Within r2SCAN+rVV10, VSb₂Se₇ (C2/m) (remark: the magnetic order is undecided) is found to have a largest atomic moment of 1.82 μB, a magnetisation of 0.09 T, a size of the spin polarisation at Fermi level of 45 % and a lead of parallel spins over the best other order of 0.0 meV per magnetic atom.

V₈NbY₇O₃₂ (I4̄) was studied in r2SCAN meta-GGA, where its largest atomic moment equals 0.66 μB, its magnetisation equals 0.00 T and its lead of parallel spins over the best other order equals -1 meV per magnetic atom.

Na4Li2Co2O5 (P42/mnm) was studied in r2SCAN+U, where its largest atomic moment equals 2.28 μB, its magnetisation equals 0.00 T and its lead of parallel spins over the best other order equals -104 meV per magnetic atom.

Cu₅Na₄O₁₀ (C2/m) was studied in r2SCAN meta-GGA, where its largest atomic moment equals 0.09 μB, its magnetisation equals 0.05 T, its size of the spin polarisation at Fermi level equals 96 % and its lead of parallel spins over the best other order equals 8 meV per magnetic atom.

Ga₈Mn₄Zr (I4/mmm) was studied in r2SCAN meta-GGA, where its largest atomic moment equals 2.77 μB, its magnetisation equals 0.61 T, its size of the spin polarisation at Fermi level equals 21 % and its lead of parallel spins over the best other order equals 44 meV per magnetic atom.

Cu₂Co₃H₃ (I4/mmm) was studied in r2SCAN meta-GGA, where its largest atomic moment equals 1.54 μB, its magnetisation equals 0.00 T, its size of the spin polarisation at Fermi level equals 0.00 % and its lead of parallel spins over the best other order equals -43 meV per magnetic atom.

Fe₁₄O₁₉(OH)₄·2H₂O (C2) was studied in r2SCAN+U+rVV10, where its largest atomic moment equals 3.91 μB, its magnetisation equals 0.00 T and its lead of parallel spins over the best other order equals -254.4 meV per magnetic atom.

Within r2SCAN meta-GGA, Cu₂Ru₅Hf (Pma2) (remark: the magnetic order is undecided) is found to have a largest atomic moment of 0.21 μB, a magnetisation of 0.00 T, a size of the spin polarisation at Fermi level of 0.00 % and a lead of parallel spins over the best other order of 1 meV per magnetic atom.

VTe2 (Pa-3) was studied in r2SCAN+rVV10, where its largest atomic moment equals 2.54 μB, its magnetisation equals 0.45 T and its lead of parallel spins over the best other order equals 23 meV per magnetic atom.

Within r2SCAN meta-GGA, Co₂Fe₈Si (C2/m) is found to have a largest atomic moment of 2.81 μB, a magnetisation of 2.27 T, a size of the spin polarisation at Fermi level of 24 % and a lead of parallel spins over the best other order of 79 meV per magnetic atom.

MgNiPt2O6 (R3) was studied in r2SCAN+U (remark: the magnetic order is undecided), where its largest atomic moment equals 1.66 μB, its magnetisation equals 0.22 T and its lead of parallel spins over the best other order equals 0.0 meV per magnetic atom.

Fe₂Y₂Ba₄O₁₁ (Pmc2₁) was studied in HSE06 hybrid DFT, where its largest atomic moment equals 3.16 μB, its magnetisation equals 0.00 T and its lead of parallel spins over the best other order equals -2 meV per magnetic atom.

V₂TiO₆ (C2/m) was studied in r2SCAN+U (remark: the magnetic order is undecided), where its largest atomic moment equals 0.86 μB, its magnetisation equals 0.22 T and its lead of parallel spins over the best other order equals 1 meV per magnetic atom.

Within r2SCAN meta-GGA, PdMn₂ (Fd3̄m) is found to have a largest atomic moment of 3.57 μB, a magnetisation of 0.00 T, a size of the spin polarisation at Fermi level of 0.00 % and a lead of parallel spins over the best other order of -214 meV per magnetic atom.

V₆SnO₁₂ (I4/m) was studied in r2SCAN+U (remark: the magnetic order is undecided), where its largest atomic moment equals 1.35 μB, its magnetisation equals 0.43 T and its lead of parallel spins over the best other order equals 3 meV per magnetic atom.

BiAg₂Ca₅ (I4/mcm) was studied in r2SCAN meta-GGA, where its largest atomic moment equals 0.03 μB, its magnetisation equals 0.02 T and its size of the spin polarisation at Fermi level equals 23 %.

Within r2SCAN meta-GGA, Ir₇Mn₄Si₆ (Im3̄m) is found to have a largest atomic moment of 4.01 μB, a magnetisation of 0.00 T, a size of the spin polarisation at Fermi level of 0.00 % and a lead of parallel spins over the best other order of -31 meV per magnetic atom.

O₁₂Al₁₂F₄₈ (P1̄) was studied in r2SCAN+rVV10 (remark: the magnetic order is undecided), where its largest atomic moment equals 0.31 μB, its magnetisation equals 0.03 T and its lead of parallel spins over the best other order equals 0.0 meV per magnetic atom.

Within r2SCAN meta-GGA, Co₃Mn (Pmmn) is found to have a largest atomic moment of 3.38 μB, a magnetisation of 2.23 T, a size of the spin polarisation at Fermi level of 69 % and a lead of parallel spins over the best other order of 56 meV per magnetic atom. Experimentally, Co0.75Mn0.25 (alloy, Fm-3m) has an ordered moment of 0.6 μB (for Co, average moment) and a saturation moment per atom of 0.5 μB (magnetisation).

Ru₂Ni₂La₂PbSrO₁₂ (P1) was studied in r2SCAN meta-GGA, where its largest atomic moment equals 1.62 μB, its magnetisation equals 0.00 T and its lead of parallel spins over the best other order equals -21 meV per magnetic atom.

Within r2SCAN meta-GGA, MnMgB₄ (P6/mmm) (remark: the magnetic order is undecided) is found to have a largest atomic moment of 3.12 μB, a magnetisation of 0.00 T, a size of the spin polarisation at Fermi level of 0.00 % and a lead of parallel spins over the best other order of -3 meV per magnetic atom.

Within r2SCAN+U, V₄Mn₅O₁₂ (C2/c) (remark: the magnetic order is undecided) is found to have a largest atomic moment of 4.10 μB, a magnetisation of 0.15 T and a lead of parallel spins over the best other order of -15 meV per magnetic atom.

Within r2SCAN+U, SnFe₂Rb₂Si₅O₁₆ (P1) is found to have a largest atomic moment of 3.84 μB, a magnetisation of 0.00 T and a lead of parallel spins over the best other order of -4.7 meV per magnetic atom.

GeVTe₆ (C2) was studied in r2SCAN meta-GGA, where its largest atomic moment equals 1.51 μB, its magnetisation equals 0.00 T, its size of the spin polarisation at Fermi level equals 0.00 % and its lead of parallel spins over the best other order equals -10 meV per magnetic atom.